Calculated properties

compound; symmetry; system; observed; theory; remark; calculated energy band gap [eV]
Sn2Ba3Sb2; C2/m, No. 12; -; -; r²SCAN+rVV10; -; 0.06
beryllium iodide (BeI2); I41/acd, No. 142; -; -; PBE0; it relaxed far from the starting structure; 5.94
sodium yttrium sulfide (NaYS2); R-3m, No. 166; -; NaYS2 (R-3m): optical gap = 4.01 eV (at room temperature, from photoluminescence excitation spectra, on an Eu-doped single crystal); r2SCAN; -; 2.71
GdCsO2; R-3m, No. 166; -; -; HSE06; -; 3.95
rock salt chromium nitride; -; -; -; GW (G0W0 from HSE06); -; 1.51
Ba3VNbO8; R-3m, No. 166; randomly mixed alloy; -; HSE06; -; 5.52
ReWTa2; Fm-3m, No. 225; -; -; r2SCAN; -; 0.00
half-Heusler ErAuSn; F-43m; -; -; HSE06; 4f levels left out; 0.19
Np2CdTl3O9; P-3m1, No. 164; -; -; HSE06; -; 1.72
SnSi2; I41/amd, No. 141; ε_biax = -2.25% in the (001) plane; -; HSE06; -; 0.57
CdPb3SeTe3; Cm, No. 8; -; -; HSE06; -; 1.00
ZnNi2Br6; P-31m; -; -; HLE16; -; 1.24